DFT results

According to DFT-r2SCAN, cubic SnPtSb (P2₁3) has an E_f of -0.41 eV/atom.
According to DFT-r2SCAN, tetragonal Al₅Ir₄Rh (P4/mmm) has an average volume per atom of 13.4 Å³/atom.
According to DFT-r2SCAN, rhombohedral ScYGeSe (R3m) has a ρλ along the worst axis of 66.9 ×10⁻¹⁶ Ω m².
According to DFT-PBEsol, monoclinic GaIn₅As₂Sb₄ (C2) (+4.5% (001) biaxial strain) has a minimum optical phonon frequency ω_min at the Γ point (imaginary modes negative) of 41.54 cm⁻¹.
At the HISS level, a (100) slab of tetragonal Zn₅S₂SeTe₂ (I4̄m2) (film thickness 4.0 Å) shows a surface ionization potential of 5.90 eV.
According to HSEsol, monoclinic WNiS₄ (P2/c) (remark: doubtful: a missing or small moment may come from starting with too little spin, or none) has a calculated band-gap energy of 0.00 eV.
According to DFT-r2SCAN, orthorhombic PdSrBaO₃ (Imm2) (remark: signs depend on the cell's orientation) has a r23 (ionic) of 4.39 pm/V, a r33 (ionic) of 1.18 pm/V, a r42 (ionic) of -0.48 pm/V, a r51 (ionic) of 0.38 pm/V and a r13 (ionic) of 0.44 pm/V.
At the r2SCAN+rVV10 shifted to the HSE06 gap level, trigonal CdIBr (P3m1) shows a static refractive index n(0) of 2.14, an electronic part of the relative permittivity (ε_el) of 4.56, a real refractive index (589 nm) of 2.22, a long-wavelength birefringence of 0.042, a Δn at 589 nm of 0.049 and a V_d of 18.
According to DFT-r2SCAN, monoclinic Cd₃SeF₄ (Cc) has an electron effective mass of 0.28 m_e.
At the DFT-r2SCAN level, tetragonal Ti₂Ge (P4/nmm) shows a d(log moment)/d(log volume) of 2.01 and a hydrostatic bulk modulus of 129 GPa.
At the r2SCAN with HSE06 band edges level, a scandium vacancy (V_Sc) in rhombohedral ScInB₂O₆ (R3̄) (growth conditions giving the lowest defect formation energy) shows a formation energy in the +1 charge state with the Fermi level at the valence band maximum of 6.89 eV, a formation energy in the -2 charge state with the Fermi level at the valence band maximum of 10.27 eV and a formation energy in the -3 charge state with the Fermi level at the valence band maximum of 12.97 eV.
At the DFT-r2SCAN level, SrZnSn (P63/mmc) shows an ε_2 at 3 eV excluding the intraband (Drude) term of 12 and an ε_2 at 5 eV excluding the intraband (Drude) term of 6.3.
According to DFT-r2SCAN, tetragonal GaZn₂Ta (P4/mmm) has an E_f of -0.19 eV/atom.
At the DFT-HSE06 level, rhombohedral Al₄NiMgO₈ (R3m) shows a calculated band-gap energy of 5.17 eV.
According to DFT-r2SCAN, rhombohedral BiRh₃Mg₃ (R3̄m) (remark: metallic, and in good metals electrons carry most of the heat) has a K/μ of 2.28, a longitudinal elastic wave velocity (v_l) of 4.72 km/s, a transverse wave speed c_T of 2.49 km/s, an average sound velocity of 2.78 km/s, a T_D of 317 K and a minimum lattice thermal conductivity of 0.79 W m-1 K-1.
Experiment gives AuTi (Pm-3m) a volume of 17.23 Å³/atom (diffraction). At the DFT-HSE06 level, B19 AuTi shows an average volume per atom of 16.9 Å³/atom.
At the r2SCAN+U level, the (10-12) surface of ZnMnSnF6 (P-31c) (ending in 2 F over F) shows a tensile surface stress τ averaged over in-plane directions of 0.2 N/m.
According to DFT-HSE06, monoclinic CuTlCsCl₆ (C2) has a calculated band-gap energy of 2.94 eV.
According to r2SCAN+rVV10, AlBS3 (Cmc21) has a centroid of the Al-projected phonon DOS of 312 cm⁻¹, a centroid of the B-projected phonon DOS of 556 cm⁻¹ and a centroid of the S-projected phonon DOS of 294 cm⁻¹.
According to DFT-HSE06, iron on the cobalt site (Fe_Co) (3-fold site) in triclinic Co₂Rb₅O₄ (P1̄) (1 of 8 replaced) (remark: doubtful) has a calculated largest energy gap near the Fermi level of 2.287 eV.
At the r2SCAN+rVV10 level, C22H36MnN6O12 (P-1) shows an elastic tensor component C11 of 20.6 GPa, an elastic tensor component C12 of 11.8 GPa, an elastic tensor component C13 of 9.0 GPa, an elastic tensor component C22 of 66.3 GPa, an elastic tensor component C23 of 9.5 GPa and an elastic tensor component C33 of 28.8 GPa.
According to DFT-r2SCAN, NiAs-type ZrTe has an elastic shear modulus of 56.8 GPa, a Young's modulus E of 143 GPa, a Poisson ratio (ν) of 0.26, a theoretical density of 7.53 g/cm^3, a hydrostatic bulk modulus of 96.8 GPa and an elastic anisotropy index Aᵁ of 2.1.
According to r2SCAN+rVV10 shifted to the HSE06 gap, rhombohedral DyKS₂ (R3̄m) (remark: 4f levels left out) has an optical absorption edge at 1 μm⁻¹ (direct transitions only) of 3.97 eV, a calculated excess of the optical onset over the energy gap of 0.76 eV, an optical absorption edge at 10 μm⁻¹ (direct transitions only) of 4.05 eV, a direct absorption coefficient at 589 nm of 0.00 per μm and a photovoltaic efficiency limit of a 0.5 μm film from direct optical transitions of 0.0 %.
According to DFT-PBEsol, orthorhombic AlGaScN₃ (Imm2) (uniaxial strain ∥ [010]: +1.5%, transverse dimensions constant) has an average nearest-neighbor distance ⟨d_NN⟩ of 2.070 Å, a minimum first-shell coordination distance d_min of N of 2.032 Å and a largest N–ligand distance in the first coordination shell of 2.206 Å.